- α2-trititanium aluminide: r2SCAN+rVV10 atomic volume 16.4 Å³/atom; vs expt.: volume 16.72 Å³/atom (300 K, diffraction)